ScZrNiPt in F-43m, No. 216 was studied in r²SCAN, where its plasma frequency equals 5.07 eV, its rms Fermi velocity equals 4.70 ×10⁵ m/s and its resistivity times mean free path equals 9.27 ×10⁻¹⁶ Ω m².

Within r²SCAN, bcc Pb is found to have a plasma frequency of 9.82 eV, a rms Fermi velocity of 14.1 ×10⁵ m/s and a resistivity times mean free path of 7.35 ×10⁻¹⁶ Ω m². Experimentally, Pb (Fm-3m) has a plasma energy of 7.36 eV (Drude fit by eye to infrared optical constants).